Computed values

| compound | space group | system | functional | remark | result | lab value |
|---|---|---|---|---|---|---|
| cubic Co$_{4}$AlSi$_{3}$ | Im$\bar{3}$m, No. 229 | - | r2SCAN+rVV10 | - | ΔE$_{f}$ -0.48 eV/atom | - |
| rhombohedral SrFeTi(PO$_{4}$)$_{3}$ | R3c, No. 161 | - | hybrid DFT (HSE06) | - | ε$_{inf}$ 3.16; refraction index 1.78; birefringence magnitude 0.030; reflectivity below the band gap 0.078; α$_{el}$ 23.6 Å³ per formula unit | - |
| orthorhombic Y$_{5}$Mo$_{2}$O$_{12}$ | Pmn2$_{1}$, No. 31 | at 600 K | r2SCAN+U | - | phonon frequency below which 50% of the heat is carried for a grain size of 100 nm 72 cm^-1; phonon frequency below which 90% of the heat is carried for a grain size of 100 nm 315 cm^-1 | - |
| monoclinic WMo$_{7}$Re | C2/m, No. 12 | - | DFT (r2SCAN) | - | shear modulus of elasticity 129 GPa; elastic modulus 337 GPa | - |
| orthorhombic Zr$_{3}$AlN | Cmcm, No. 63 | Al–Zr exchange defect, charge: 0 | DFT (r2SCAN) | - | swap energy ΔE$_{swap}$ for two nearby atoms 3.31 eV | - |
| orthorhombic Mn$_{2}$Fe$_{3}$Pt$_{2}$Ni | Pmm2, No. 25 | - | r2SCAN+rVV10 | not the ground state | DOS within ~0.2 eV of E$_{F}$ 0.569 states/eV per atom; spin polarization ratio near the Fermi energy -47.62 %; maximum local spin moment 3.922 μB | - |
| rhombohedral nickel oxide | R$\bar{3}$m, No. 166 | -2.25% uniaxial strain along [11-20] | DD-PBE0 | - | calculated energy band gap 1.60 eV | unstrained NiO (R-3m): band gap 4.0 eV (powder, O K-edge x-ray emission and absorption) |
| Ru5Rh | Cm | dilute Cd solute | DFT (r2SCAN) | - | cadmium heat of solution 1.31 eV; enthalpy of dissolution per Cd atom at saturation 1.59 eV; relaxation volume of the Cd solute 5.1 Å³ | - |
| tetragonal CaPdBN(101) surface | P4/nmm, No. 129 | terminated by Ca over Pd | DFT (r2SCAN) | - | out-of-plane displacement of outer calcium atoms (positive away from the slab centre) -0.38 Å | - |
| TaRhAu2 | I-4m2 | - | DFT (r2SCAN) | - | tantalum electric field gradient (EFG) asymmetry parameter 0.00; zz component of the Rh electric-field-gradient tensor in its principal axis system -3.04 ×10²¹ V/m²; rhodium electric field gradient (EFG) asymmetry parameter 0.00 | - |
| monoclinic Ca$_{3}$Cu$_{7}$Si$_{4}$ | C2/m, No. 12 | - | DFT (r2SCAN) | - | Drude plasma frequency 3.78 eV; rms electron group velocity at E$_{F}$ 5.57 ×10⁵ m/s; ρλ 20.6 ×10⁻¹⁶ Ω m²; min. plasma freq. 2.59 eV; max. plasma freq. 5.05 eV; ρλ product along the best axis 12.0 ×10⁻¹⁶ Ω m² | - |
| Bi2SnSe4 | R-3m | electrons | HSE06 + SOC | - | maximum power factor divided by relaxation time at room temperature 1.6 ×10¹⁰ W/(m K² s); maximum power factor divided by relaxation time at 600 K 4.5 ×10¹⁰ W/(m K² s); maximum power factor divided by relaxation time at 900 K 12 ×10¹⁰ W/(m K² s) | - |
| RbKAuAs | P21/m | -0.75% biaxial strain in the (010) plane | hybrid DFT (HSE06) | - | calculated lowest direct bandgap 1.596 eV | - |
| tetragonal LaZnBi$_{2}$ | P4/nmm, No. 129 | - | r2SCAN+rVV10 | - | wavelength of the reflectance dip 440 nm; reflectance at the dip minimum 55 % | - |
| Y3SbO7 | P-1 | - | DFT (r2SCAN) | - | bulk modulus divided by modulus of rigidity 1.87; longitudinal elastic wave velocity (v$_{l}$) 6.97 km/s; transverse speed of sound 3.89 km/s; average sound velocity 4.34 km/s; T$_{D}$ 546 K; κ$_{min}$ 1.5 W/m-K | - |
| zincblende manganese selenide | - | - | r2SCAN and HSE06 | - | elastic stiffness constant C$_{11}$ 64.7 GPa; elastic stiffness constant C$_{12}$ 45.9 GPa; elastic stiffness constant C$_{44}$ 20.5 GPa | - |
| triclinic C$_{14}$H$_{14}$OSe | P$\bar{1}$, No. 2 | - | r2SCAN+rVV10 | - | elastic stiffness constant C$_{44}$ 6.2 GPa; elastic stiffness constant C$_{55}$ 7.2 GPa; elastic stiffness constant C$_{66}$ 6.7 GPa; elastic stiffness constant C$_{14}$ -2.0 GPa; elastic stiffness constant C$_{15}$ 2.0 GPa; elastic stiffness constant C$_{16}$ 0.4 GPa | - |
| monoclinic Ag$_{2}$HgSiSe$_{2}$S$_{2}$ | C2, No. 5 | - | DFT (r2SCAN) | - | mass density 5.79 g cm⁻³; energy relative to the most stable decomposition products 37 meV atom⁻¹; cohesive energy (E$_{coh}$) 3.10 eV/atom | - |
| 3C-SiC | F-43m | N on C's site, in the growth that favours it most | r2SCAN with HSE06 band edges | further charges may be stable | defect formation energy E^f for a mid-gap Fermi level -0.22 eV | - |
| YPt2Si2 | P4/nmm | - | r2SCAN+rVV10 | - | mass density 10.44 g cm⁻³; energy relative to the most stable decomposition products -61 meV atom⁻¹; cohesive energy (E$_{coh}$) 6.39 eV/atom; N(E$_{F}$) 0.44 per eV per atom | - |
| CaGa2Te4 | I422 | - | r2SCAN+rVV10 and r2SCAN | - | Fröhlich coupling constant α for electrons 0.559; electron polaron binding energy E$_{p}$ 11 meV; conduction-band polaron mass 0.22 m_e; hole Fröhlich parameter α$_{h}$ 0.824; hole polaron binding energy 17 meV; hole effective mass including the polaron correction 0.35 m_e | - |
| fcc Au (111) deposited on L12 VRh$_{3}$ (110) | - | - | r2SCAN+rVV10 | - | ideal work of separation 3.40 J/m^2; minimum interfacial distance 2.63 Å; Φ(Au) − Φ(VRh$_{3}$) 1.04 eV | - |
| Ge4SeS3 | P-1, No. 2 | Nd dopant on a Ge site, Wyck. 2i, x/a = 0.38, y/b = 0.25, z/c = 0.88 | r2SCAN+rVV10 with HSE06 band edges | further charges may be stable; 4f levels left out | E(1+/0) - E$_{VBM}$ 1.62 eV; E$_{CBM}$ - E(1+/0) 0.01 eV | - |
| cubic NbCr$_{4}$Sn | F$\bar{4}$3m, No. 216 | - | DFT (r2SCAN) | - | niobium 4d density of states at the Fermi energy per eV per niobium atom 0.27; chromium 3d density of states at the Fermi energy per eV per chromium atom 0.67; tin 5s density of states at the Fermi energy per eV per tin atom 0.021; tin 5p density of states at the Fermi energy per eV per tin atom 0.082 | - |
| fcc Ni (111) deposited on hexagonal SrCuAs (0001) | - | - | r2SCAN+rVV10 | this method failed a lab check: work of separation | ideal work of separation 1.23 J/m^2 | - |
| rhombohedral yttrium molybdate | R$\bar{3}$c, No. 167 | window: 120 400 | DFT (r2SCAN) | with a line 66% as strong at 318 cm⁻¹ | dominant Raman peak position (120–400 cm⁻¹ window) 354 cm^-1 | - |
| rhombohedral Sr$_{2}$Ca(AsO$_{4}$)$_{2}$ | R$\bar{3}$m, No. 166 | - | DFT (r2SCAN) | - | bulk modulus divided by modulus of rigidity 2.21; longitudinal elastic wave velocity (v$_{l}$) 5.77 km/s; transverse speed of sound 3.06 km/s; average sound velocity 3.42 km/s; T$_{D}$ 428 K; κ$_{min}$ 1.2 W/m-K | - |
| orthorhombic Co$_{2}$NiSi$_{2}$ | Pmma, No. 51 | - | DFT (r2SCAN) | - | mean atomic volume 11.3 A^3/atom | - |
| rhombohedral Na$_{3}$MgIn$_{3}$Br$_{8}$ | R$\bar{3}$m, No. 166 | - | r2SCAN+rVV10 | - | distance to the convex hull 51 meV atom⁻¹; cohesive energy (E$_{coh}$) 2.97 eV/atom; mass density 3.82 g cm⁻³ | - |
| orthorhombic NiRh$_{2}$Ir$_{2}$ | Immm, No. 71 | - | DFT (r2SCAN) | - | ħω_p (intraband, unscreened) 6.54 eV; unscreened plasma energy (minimum over polarisation directions) 5.37 eV; localized surface plasmon resonance quality factor −ε$_{1}$/ε$_{2}$ at 633 nm 0.80; solar energy absorption of an opaque layer 20 %; luminous transmittance of a 10 nm thick film 9 %; hyperbolic window width 0.00 eV | - |
| monoclinic Nb$_{9}$WO$_{25}$ | C2, No. 5 | - | r2SCAN+U | - | net spin magnetic moment including spin–orbit interaction 0.94 μB per formula unit | - |
| rhombohedral LiLa$_{2}$FeO$_{6}$ | R$\bar{3}$, No. 148 | at 300 K | r2SCAN+U | - | cubic force at classical thermal amplitudes (% of harmonic) 14; four-phonon scattering as a percentage of all scattering of heat-carrying phonons 14; coherence contribution to lattice thermal conductivity in percent 14 | - |